{"compound": "Sr2VN3", "space_group": "C2/c", "system": "at 600 K", "method": "r²SCAN", "cubic-to-harmonic force ratio in percent at classical thermal displacements": 20, "percentage contribution of four-phonon processes to the scattering of heat-carrying phonons": 28, "wave-like tunneling share of κL in percent": 46}
{"compound": "Rb2ZnNp2S6", "space_group": "C2/m, #12", "method": "HSE", "calculated Eg^dir [eV]": 2.47}
{"compound": "double perovskite Ba2HoSbO6", "method": "HSE", "remark": "4f levels left out", "calculated energy gap [eV]": 5.6}
{"compound": "Ag4Sn", "space_group": "I4/m", "method": "r²SCAN", "NN Ag–Ag separation [Å]": 2.91, "Ag–Sn nearest-neighbor distance [Å]": 2.92}
{"compound": "ZnYGaSe2STe", "space_group": "P1", "method": "GGA-PBEsol", "lowest zone-centre optic mode frequency (negative when imaginary) [cm⁻¹]": 44.35}
{"compound": "Ni4Ge3Te", "space_group": "Pmm2, #25", "method": "r²SCAN", "unscreened intraband plasma energy [eV]": 5.27, "smallest principal value of unscreened ħω_p [eV]": 4.59, "first (lowest) plasmon energy [eV]": 18.35, "plasmonic quality factor −ε1/ε2 at 633 nm": 0.40, "total solar absorptance of an opaque surface [%]": 36, "VLT (10 nm film) [%]": 32}
{"compound": "CsNpCl6", "space_group": "R-3m, #166", "method": "r2SCAN+U", "calculated energy gap [eV]": 1.4}
{"compound": "Au2B2SeS3", "space_group": "C2, #5", "system": "holes", "method": "HSE06 + SOC", "S at carrier concentration 1e+18 cm⁻³ and T = 900 K [μV/K]": 661, "S at carrier concentration 1e+19 cm⁻³ and T = 900 K [μV/K]": 464, "S at carrier concentration 1e+20 cm⁻³ and T = 900 K [μV/K]": 281, "S at carrier concentration 1e+21 cm⁻³ and T = 900 K [μV/K]": 146}
{"compound": "Li2Nb4O11", "space_group": "C2/c", "method": "r²SCAN", "volume per atom [Å3/atom]": 12}
{"compound": "LiCN", "space_group": "Pnma", "method": "r²SCAN", "C44 [GPa]": 3.1, "C55 [GPa]": 17.4, "C66 [GPa]": 2.3}
{"compound": "NiIrF6", "space_group": "P-31c, #163", "system": "(10-10) facet, terminated by NiF4 over Ir2F4", "method": "r²SCAN", "direction-averaged surface stress (tensile positive) [N/m]": -0.2}
{"compound": "BaPbF6", "space_group": "R-3, #148", "system": "Pb on the Ba site (Pb_Ba)", "method": "r2SCAN with HSE06 band edges", "remark": "further charges may be stable", "spectral width of the emission at T = 300 K (e⁻ capture, initial q = +2) [eV]": 0.76}
{"compound": "Li2TaNbO6", "space_group": "P4mm, #99", "system": "neutral O vacancy (V_O), Wyckoff 1a, (x, y, z) = (0, 0, 0.71), O-rich chemical potentials", "method": "r²SCAN", "remark": "Another defect let the crystal relax to a form that is 6 meV per atom lower, so the crystal is unstable at 0 K, and these numbers are for the undistorted form", "formation energy of the unrelaxed defect [eV]": 6.49}
{"compound": "Tl2GeTe3O12", "space_group": "R-3m, #166", "method": "r2SCAN + SOC", "valence-band spin splitting [meV]": 0.00, "linear spin-splitting coefficient for holes [eV Å]": 0.00, "spin splitting of the conduction band [meV]": 0.00, "spin-splitting strength α in the conduction band [eV Å]": 0.00}
{"compound": "YInTeO6", "space_group": "P312", "method": "r²SCAN", "electron Fröhlich parameter αe": 1.82, "stabilisation energy of the electron polaron [meV]": 121, "conduction-band polaron mass [m_e]": 0.60, "Fröhlich coupling constant α for holes": 6.20, "effective longitudinal optical phonon frequency [meV]": 65}
{"compound": "Ba2Zn3As2O2", "space_group": "I4/mmm, #139", "method": "r²SCAN", "hole effective mass in the ab plane [m_e]": 0.31, "m*h,∥c [m_e]": 3.0}
{"compound": "Ti6O11(OH)2", "space_group": "C2/m, #12", "method": "r²SCAN", "ε(0)": 21}
{"compound": "Ruddlesden-Popper SrLa2Al2O7", "method": "r²SCAN", "ε(0)": 22, "measured": "SrLa2Al2O7 (alloy, I4/mmm): static permittivity 18.8 (microwave dielectric measurement)"}
{"compound": "TaPt3", "space_group": "Pm-3m, #221", "system": "constrained to the TaRu3 lattice", "method": "TM", "N(E) within ~0.2 eV of EF [states/eV per atom]": 1.171, "mean Fermi speed [10⁵ m/s]": 2.753}
{"compound": "Ba3V2Se8", "space_group": "R-3m, #166", "method": "r2SCAN+rVV10", "Vzz(V) [×10²¹ V/m²]": -1.93, "EFG asymmetry parameter η at the V site": 0.00, "magnitude of CQ(V) [MHz]": 2.42, "highest nuclear quadrupole resonance frequency of vanadium [MHz]": 0.519}
{"compound": "In2S3", "space_group": "C2/m", "method": "r2SCAN+rVV10", "hole mass mh at 12 degrees from [10−1] [m_e]": 0.85, "hole effective mass at 25 degrees from the direction perpendicular to the ab plane [m_e]": 3.4, "b-axis hole mass mh,b [m_e]": 3.5}
{"compound": "BaCa2Zn", "space_group": "P4/mmm, #123", "method": "HSE", "N(E) within ~0.2 eV of EF [states/eV per atom]": 0.836, "mean Fermi speed [10⁵ m/s]": 3.612, "VRH shear modulus G [GPa]": 10.52, "Hill Young's modulus EH [GPa]": 25.99, "stiffness matrix element C11 [GPa]": 34.11, "stiffness matrix element C12 [GPa]": 2.74}
{"compound": "Tl2SeCl2F4", "space_group": "I4/mmm, #139", "method": "r²SCAN", "average partial charge on thallium by Bader partitioning [e]": 0.86, "average partial charge on selenium by Bader partitioning [e]": 1.99, "average partial charge on chlorine by Bader partitioning [e]": -0.48, "average partial charge on fluorine by Bader partitioning [e]": -0.69}
{"compound": "Ba4CaS5", "space_group": "R-3m", "method": "r2SCAN+rVV10", "average partial charge on barium by Bader partitioning [e]": 1.45, "average partial charge on calcium by Bader partitioning [e]": 1.55, "average partial charge on sulfur by Bader partitioning [e]": -1.47}